Calculated properties

Compound; Symmetry; Case; Method; Remark; Result; experimental value
OsAsS; #4; -; Boltzmann equation in r2SCAN+rVV10; -; "fraction of the phonon thermal conductivity carried by interband tunneling at 300 K (r2SCAN BTE) 0.18 %; κph anisotropy ratio (max/min, 300 K, r2SCAN-BTE) 1.13; worst-direction phonon thermal conductivity kph at 300 K (Boltzmann transport, r2SCAN) 34.19 W/(m K); mean relative spectral width of the phonon modes at 300 K from Boltzmann transport theory at the r²SCAN level 0.25 %; average κ_lat (r2SCAN+vdW, 300 K) 36.3 W/(m K)"; -
Cd2ZnBeTe4; #121; -; HSE06+D3; -; "calculated minimum direct energy gap 2.30 eV; density 5.89 g/cm3"; -
Na2CeVF8; #10; -; r2SCAN+U; -; net magnetization 0.25 μB/atom; -
CsIrSe2; #194; -; PBEsol; -; lowest optical-branch frequency at the BZ center (negative for an imaginary mode) 33.52 cm^-1; -
Na2CuCl3; #139; -; WC; -; calculated E_gap 1.05 eV; -
zinc blende indium monophosphide; -; Ta on the In site (Ta_In); DD-RSH-CAM; -; luminescence band width at 300 K for capture of an electron by the defect with charge +2 0.22 eV; -
BaCa8As6; R-3; -; r2SCAN; -; lowest optical-branch frequency at the BZ center (negative for an imaginary mode) 68.94 cm^-1; -
orthorhombic Cr2Mo3O12; Pbcn; -; r2SCAN+U; -; compression modulus 42 GPa; Cr2Mo3O12 (monoclinic P2_1/a (alpha), P21/c): bulk modulus = 28.7 GPa (high-pressure synchrotron powder XRD)
BaPt2Al; #166; -; r2SCAN; -; "electric field gradient Vzz at Ba -15.7 ×10²¹ V/m²; electric field gradient asymmetry η at the barium nucleus 0.00; magnitude of CQ(Ba) 89.5 MHz; highest ν_NQR(Ba) 44.7 MHz; electric field gradient Vzz at Al 3.42 ×10²¹ V/m²; electric field gradient asymmetry η at the aluminum nucleus 0.00"; -
DyMnGe; #62; -; r2SCAN; -; "optical dielectric constant (real part, 633 nm) 4.9; Im(ε) at 633 nm 14"; -
LiGa(CO3)2; #148; -; r2SCAN; -; "DOS effective mass md* of the conduction band 0.88 m0; effective density of states at the conduction band edge at 300 K 2.1e+19 cm⁻³; ΔE to next CB 1.54 eV; mh* 3.4 m0; hole DOS effective mass 19 m0; effective density of states at the valence band edge at 300 K 2.1e+21 cm⁻³"; -
LaYCu2As4; #99; -; r2SCAN; -; worst-axis resistivity scaling figure of merit ρ0 × λ 431 ×10⁻¹⁶ Ω m²; -
trivanadium silicide (100) [Pm-3n] covered by tantalum diantimonide (10-1) [C2/m]; -; -; r2SCAN+rVV10; -; "work of interfacial separation 2.29 J/m^2; closest atomic contact across the interface 2.59 Å; CPD 1.10 eV"; -
CaSn2Te3; #164; -; LDA; -; orientationally averaged effective hole mass (harmonic average) 0.100 m0; -
HfNb2Mo; #123; -; r2SCAN; -; "ε″ (interband, 0.5 eV) 89; ε″ (interband, 0.75 eV) 44; ε″ (interband, 1 eV) 28; ε″ (interband, 1.25 eV) 23; ε″ (interband, 1.5 eV) 24; ε″ (interband, 2 eV) 27"; -
GaGeSbSe; #156; -; r2SCAN and r2SCAN+rVV10; -; highest polar LO phonon frequency 297 cm^-1; -
CaLu2O4; #62; -; r2SCAN + SOC; -; "valence-band spin splitting 0.00 meV; valence-band spin-splitting coefficient α 0.00 eV Å; conduction-band spin splitting 0.00 meV; conduction-band spin-splitting coefficient α 0.00 eV Å"; -
YZn2; #74; -; r2SCAN; metallic, and in good metals electrons carry most of the heat; "K/G 1.56; longitudinal sound velocity vL 4.67 km s⁻¹; transverse sound velocity 2.74 km s⁻¹; mean sound velocity vm 3.04 km s⁻¹; Debye temperature 335 K; amorphous limit of the lattice thermal conductivity 0.77 W/(m K)"; -
K3Pm2TbTe6; C2/m; -; r2SCAN+rVV10; -; CBM effective mass 0.48 m0; -
KGdPo2; #166; -; r2SCAN+rVV10 shifted to the HSE06 gap; -; "calculated onset energy in excess of the band gap Eg 0.33 eV; threshold energy for direct absorption of 10 per micrometer 2.52 eV; absorption coefficient at 589 nm from direct transitions 2.5 per μm; ideal PCE at 0.5 μm absorber thickness (direct transitions only) 22.0 %"; -
K2Pa2Te5; #64; -; r2SCAN+rVV10; -; "DOS effective mass md* of the conduction band 1.2 m0; effective density of states at the conduction band edge at 300 K 3.5e+19 cm⁻³; spacing of the two lowest conduction bands in the spin channel of the CBM 0.04 eV; energy offset to the CBM of the other spin channel 0.39 eV; mh* 4.5 m0; hole DOS effective mass 2.8 m0"; -
Ag2GeO3 (silver metagermanate); #44; -; MACE-MPA-0 (machine-learned potential); -; lowest optical-branch frequency at the BZ center (negative for an imaginary mode) -29.19 cm^-1; -
SrRu2B2; #139; -; r2SCAN; -; ρ(300 K) 58.0 μΩ cm; -
Cu8Ge; #139; -0.5% (001) biaxial strain; PET-MAD-S 1.6 (machine-learned potential); -; "E(ε) − E(0) 0.233 meV atom⁻¹; mean in-plane stress σ∥ (positive = tensile) -0.640 GPa"; -
BaLaAgS3; #63; (011) surface plane, Ag termination above S, from the bulk band edges; HSE06; -; E_vac − E_VBM 6.09 eV; -
La4BiPS2; #10; -; r2SCAN+rVV10; -; "C44 59.0 GPa; C55 57.9 GPa; C66 44.0 GPa; C15 -24.5 GPa; C25 22.2 GPa; C35 0.8 GPa"; -
Ba4PdIn; #15; -; r2SCAN; -; net magnetization 0.12 μB/atom; -
TiMo4Co3; R-3m; double counting: fixed, kelvin: 600; PBEsol+DMFT at 600 K with a fixed double counting; -; magnetic-ion contribution to the states at the poorer edge of the DMFT gap (0 if there is no gap or a wide band sets it) 0.00 %; -
CaIn2O4; Pnma; at 300 K; r2SCAN; -; "κL ∥ a (within one 100 nm grain) 1.8 W/(m K); lattice thermal conductivity along the b axis within a single 100 nm grain 4.5 W/(m K); lattice thermal conductivity along the c axis within a single 100 nm grain 1.9 W/(m K)"; -
SrNi2(AsO4)2; #148; (01-12) surface plane, O termination above Ni; r2SCAN+U; -; site-projected magnetic moment of the outermost Ni atoms 1.64 Bohr magnetons; -
clinopyroxene zinc metasilicate; -; -; r2SCAN shifted to the HSE06 gap; -; "zero-frequency electronic refractive index 1.69; electronic part of the relative permittivity (εel) 2.86; n(589 nm) 1.71; optical birefringence (λ → ∞) 0.040; birefringence value (Δn) at λ = 589 nm 0.042; νd 67"; ZnSiO3 (amorphous): refractive index = 1.65 (at 589 nm)
Ag3Cu3P2S8; #1; -; r2SCAN; -; "shear modulus 22.7 GPa; elastic modulus 61.5 GPa; Poisson's ratio 0.36; density 4.50 g/cm3; bulk modulus −V(∂P/∂V) 71.0 GPa; universal anisotropy index (5G_V/GR + KV/KR − 6) 0.30"; -